DFT results

Compound	Symmetry	System	expt.	Theory	Remark	Result
SeF	P1, No. 1	-	-	r²SCAN+rVV10	-	splitting of the top two valence bands 0.38 eV
ZnCrTiS4	Imma, No. 74	-	-	r²SCAN+U and HSE06	-	electronic part of the relative permittivity (ε_el) 7.48; ionic dielectric constant ε_ion 4.19; refractive index 2.73; optical birefringence 0.038; below-gap reflectance 0.216; electronic dipole polarizability 21.3 Å³ per formula unit
RbKPb2Sb2	P3m1, No. 156	-	-	r²SCAN+rVV10	-	E_above_hull 1 meV per atom; cohesive energy E_c 2.67 eV per atom; density 5.63 g/cm^3; formation enthalpy with spin-orbit coupling -0.407 eV per atom
scheelite SrWO4	I41/a	-	highest zone-centre phonon 921 cm⁻¹ (room-temperature Raman scattering)	r²SCAN+D3	without LO-TO splitting	top zone-centre optical mode 936 1/cm
Cd2Si2As3P	C2, No. 5	-	-	r²SCAN + spin-orbit coupling	-	thermopower S (undoped, best-conducting direction, 900 K) -240 μV K⁻¹; Seebeck coeff. (intrinsic, 2nd most conductive direction, 900 K) -357 μV K⁻¹; thermopower S at 900 K (undoped, direction of third-highest electrical conductivity) -287 μV K⁻¹
Sc3Ag2Au	P4/mmm, No. 123	-	-	r2SCAN	-	⟨V_Bader⟩(Sc) 11.7 Å3; ⟨V_Bader⟩(Ag) 27.3 Å3; ⟨V_Bader⟩(Au) 28.6 Å3
amorphous Ta2O5–Al2O3–ZrO2 (63.6 mol% Ta2O5, 23.4 mol% Al2O3, 13.1 mol% ZrO2)	-	-	-	r²SCAN+rVV10	a learned potential made the glass	harmonic heat capacity at 500 K 0.406 kJ/(kg K); harmonic heat capacity at 600 K 0.422 kJ/(kg K)
YZrPt6	P4/mmm, No. 123	-	-	HISS	-	calculated electronic band gap 0.0 eV
Na2Li2Zn2SeS3	Cm	-	-	PBEsol	-	density 3.278 g/cm^3; average nearest-neighbour interatomic distance 2.460 Å; a 15.26 Å; lattice constant b 3.961 Å; unit cell dimension c 6.863 Å; conventional-cell β 116.7 degrees
NaO	P6_3/mmc, No. 194	at 1.5 GPa	-	PBEsol	-	calculated electronic band gap 1.9 eV
rhenium(0001)–ε-TaN-structured tantalum nitride (10−11) interface	-	-	-	r²SCAN+rVV10	-	reversible work per unit area to separate the interface into two free surfaces 3.79 J m⁻²; min(W_sep, 2γ_metal) 3.79 J m⁻²; wetting angle 80 degrees; interface spacing 1.53 Å
C49 TiSi2	Cmcm	dilute Cr solute	-	r2SCAN	it replaces Ti	solution energy E_sol at solute saturation 1.27 eV; solute relaxation volume -2.5 Å³ per solute atom; impurity magnetic moment 2.2 μ_B
Ac3CoO6	Cmc2_1, No. 36	-	-	r²SCAN+U	-	O 2p PDOS per atom integrated over occupied states 4.8; occupied O 2p band centre relative to the VBM -1.86 eV
YAlO3	P6_3cm, No. 185	temperature: 300	YAlO3 (orthorhombic, Pnma): thermal conductivity 11 W/(m K)	r2SCAN	-	lattice contribution to the c-axis thermal conductivity at 300 K from Boltzmann transport theory at the r2SCAN level 11.47 W m⁻¹ K⁻¹
Na2PtBr6	R-3, No. 148	-	-	HSE06+D3(BJ)	-	atomic volume 26 A^3/atom
LaMg2Cu2	I4/mmm, No. 139	-	-	r2SCAN	-	La 5d PDOS per atom integrated over occupied states 2.5; occupied La 5d band center relative to the Fermi level -1.91 eV; La 4f PDOS per atom integrated over occupied states 0.2; occupied La 4f band center relative to the Fermi level -1.54 eV; Cu 3d PDOS per atom integrated over occupied states 9.8; occupied Cu 3d band center relative to the Fermi level -3.13 eV
Na2Mg3F8	C2/m, No. 12	-	-	r2SCAN	-	F 2p PDOS per atom integrated over occupied states 5.8; occupied F 2p band centre relative to the VBM -1.21 eV
FeCo5	Cmmm	-	-	r2SCAN	-	average energy of a set of vacancies 1.69 eV
Ag2FeF6	C2/m, No. 12	-	-	r²SCAN+U	-	plasma energy ħω_p 1.33 eV; Fermi velocity v_F (rms) 1.42 ×10⁵ m/s; interconnect figure of merit ρλ 42.0 ×10⁻¹⁶ Ω m²; lowest plasma frequency ω_p 0.61 eV; ω_p,max 1.94 eV; product of resistivity and electron mean free path along the most favourable axis 19.8 ×10⁻¹⁶ Ω m²
GeO2	C2, No. 5	-	GeO2 (P42/mnm): bulk modulus 247 GPa (powder, diamond-anvil X-ray diffraction)	r2SCAN	-	hydrostatic pressure coefficient of the energy gap 46.3 meV/GPa; calculated band-gap deformation potential dE_g/d ln V -1.29 eV; calculated V(∂E_g^dir/∂V) -1.50 eV; bulk modulus −V(∂P/∂V) 27.9 GPa
EuGeS3	P-1, No. 2	-	-	r²SCAN+rVV10	-	S 3p PDOS per atom integrated over occupied states 4.6; occupied S 3p band centre relative to the VBM -4.24 eV
Sr2BiInS5	Cmc2_1, No. 36	-	-	r²SCAN+rVV10	-	hydrostatic pressure coefficient of the energy gap -7.5 meV/GPa; calculated band-gap deformation potential dE_g/d ln V 0.37 eV; calculated V(∂E_g^dir/∂V) -0.28 eV; bulk modulus −V(∂P/∂V) 48.9 GPa
CuC10N2H8I2Cl2	P-1, No. 2	-	-	r²SCAN+rVV10	-	E_above_hull 301 meV per atom; cohesive energy E_c 4.66 eV per atom; density 2.73 g/cm^3; formation enthalpy with spin-orbit coupling -0.057 eV per atom
Rh4Ga3Ge	P4/mmm	-	-	PBEsol	-	density of states within about 0.2 eV of the Fermi energy 0.390 states/eV per atom; arithmetic mean of the Voigt and Reuss shear moduli 59.41 GPa; Hill-averaged Young's modulus 162.7 GPa; second-order elastic constant C11 327.8 GPa; second-order elastic constant C12 105.3 GPa; second-order elastic constant C13 188.7 GPa
LuYTe3	C2, No. 5	-	-	r²SCAN+rVV10	-	calculated smallest direct band-gap energy E_g,dir 1.53 eV; bandgap calculated with spin–orbit coupling (SOC) 0.51 eV
Li2Eu5O8	C2/m	-	-	r2SCAN	-	electric field gradient V_zz at Li -0.08 ×10²¹ V/m²; asymmetry parameter of the electric field gradient at Li 0.03; unsigned quadrupole coupling constant (QCC) of Li 0.082 MHz; highest nuclear quadrupole resonance frequency of lithium 0.041 MHz
CuRh2O4	Fd-3m	-	CuRh2O4 (tetragonally distorted spinel, I41/amd): Curie-Weiss temperature -70 K	r2SCAN	-	Curie temperature 203 K; MFA critical temperature T_c 230 K; Curie-Weiss temperature θ_CW 230 K; energy span of the magnon dispersion 160 meV
MgGa2SiN4	I-42m, No. 121	Al incorporated on the Si sublattice, in the growth regime where the defect forms most readily	-	r²SCAN with HSE06 band edges	-	E_form at the VBM (q = 0) 2.02 eV; E_form at the VBM (q = -1) 2.90 eV
GaPbSb	I4mm	-	-	r²SCAN+rVV10	-	density 8.48 g/cm^3; energy relative to competing phases 268 meV per atom; cohesive energy E_c 2.85 eV per atom; density of states at the Fermi level 0.48 per eV per atom
AlN	P6_3mc, No. 186	Mo hopping between interstitial positions, wurtzite, charge state +2, unpaired electrons: 2	-	r2SCAN	-	E_m in the (0 0 1) plane 2.25 eV; upper limit of the migration energy for three-dimensional diffusion 2.80 eV
Sc3VO6	Ia-3, No. 206	-	-	r²SCAN+rVV10	-	density 4.10 g/cm^3; energy relative to competing phases 24 meV per atom; cohesive energy E_c 7.05 eV per atom
CaMgIn	P4/nmm	-	-	r2SCAN	-	Re ε_r at 633 nm wavelength -15; dielectric loss factor ε″ at 633 nm wavelength 23